Simulation summary

Experiment gives PbO2 (Pbcn) a = 4.948, b = 5.951, c = 5.497 Å (diffraction, on the paper's own axes). Experiment gives unstrained PbO2 (α, Pbcn) a density of 9530 kg/m³. According to r2SCAN meta-GGA, α-lead dioxide (Pbcn, orthorhombic) (+0.8% uniaxial strain parallel to [001]) has an a of 5.033 Å, a cell length b of 5.955 Å, a c lattice constant of 5.533 Å, a crystallographic density Dx of 9.581 g/cm^3, a mean NN distance of 2.141 Å and a distance from oxygen to the closest atom in its first coordination shell of 2.141 Å.
According to DD-RSH-CAM, substitutional F on the Se site (FSe) in ordered CaSe0.2S0.8 (C2/m, monoclinic) has a donor level (+1/0) above Ev of 3.95 eV and a donor level (+1/0) below Ec of 0.05 eV.
According to r2SCAN meta-GGA, La2Be2O5 (C2/c) (at 600 K) has an a-axis lattice thermal conductivity of a single 100 nm grain of 1.8 W/m·K, a lattice contribution to the thermal conductivity along b within one grain of size 100 nm of 1.8 W/m·K and a lattice contribution to the thermal conductivity along c within one grain of size 100 nm of 1.9 W/m·K.
At the r2SCAN+rVV10 level, Bi1 Br8 Cs1 Zn2 (R-3, rhombohedral) shows an energy separation between the two highest valence bands of 0.00 eV.
At the r2SCAN+rVV10 level, cubic C(100) deposited on Nb2O5(111) shows a W_sep of 1.36 J/m², a minimum interfacial distance of 1.38 Å and an interfacial dipole energy of 0.682 eV.
According to r2SCAN+SOC, Ag1 In1 Te3 Zn1 (Cm, monoclinic) (remark: The undoped crystal's own electrons and holes change the coefficient by 10 μV/K or more up to 10¹⁸ per cm³ at 600 K and up to 10¹⁹ at 900 K, and the second set's often at heavier doping and lower temperature too. Those values hang on the gap, and on giving electrons and holes the same relaxation time. r2SCAN usually makes a gap too narrow. HSE06 gives these bands a gap of 0.87 eV) has an intrinsic S at T = 300 K (DOS scattering model) of -799 μV/K, an intrinsic S at T = 600 K (DOS scattering model) of -404 μV/K and an intrinsic S at T = 900 K (DOS scattering model) of -266 μV/K.
According to r2SCAN+SOC, Cr1 Fe2 Ru1 (P4/mmm, tetragonal) has a magnetocrystalline anisotropy constant of -1.27 MJ/m³, a MAE of -0.14 meV per magnetic atom and a magnetic polarization J (spin only) of 0.73 T.
According to r2SCAN+rVV10, RbKTlCl3 (P21/m) has a principal EFG component Vzz at the Rb site of -1.13 ×10²¹ V/m², a Rb quadrupolar asymmetry parameter ηQ of 0.99, a magnitude of the Rb quadrupole coupling constant of 3.64 MHz, a maximum rubidium nuclear quadrupole resonance (NQR) frequency of 2.09 MHz, a principal EFG component Vzz at the K site of -1.24 ×10²¹ V/m² and a K quadrupolar asymmetry parameter ηQ of 0.02.
When SmPO4 (P21/c) is measured, the volume is 11.85 Å³/atom (diffraction). According to GGA-PBE, monazite samarium phosphate has a volume of 12.2 Å3/atom.
At the r2SCAN meta-GGA level, ErSF (P4/nmm) (at 300 K) shows a 50% thermal conductivity accumulation frequency at 100 nm grain size of 84 cm-1 and a 90% thermal conductivity accumulation frequency at 100 nm grain size of 259 cm-1.
At the r2SCAN+rVV10 level, Nb4 Si1 Te4 (Pbam, orthorhombic) (T/K = 300) (remark: metallic, and in good metals electrons carry most of the heat; the lattice part leaves out scattering by electrons, so may be too high) shows an a-axis lattice thermal conductivity of a single 100 nm grain of 0.40 W/m·K, a lattice contribution to the thermal conductivity along b within one grain of size 100 nm of 0.42 W/m·K and a lattice contribution to the thermal conductivity along c within one grain of size 100 nm of 11 W/m·K.
At the GLLB-SC level, tetragonal perovskite strontium hafnate (+0.75% uniaxial strain parallel to [110]) shows an average electron effective mass of 0.68 m_e.